| compound | unit cell volume [Å³], lab-measured |
|---|---|
| Na2NiH8S2O12 (P21/c, Z = 2, 294 K, diffraction) | 491.2 |
| HfH2 (I4/mmm, 6 atoms per cell, diffraction) | 52.75 |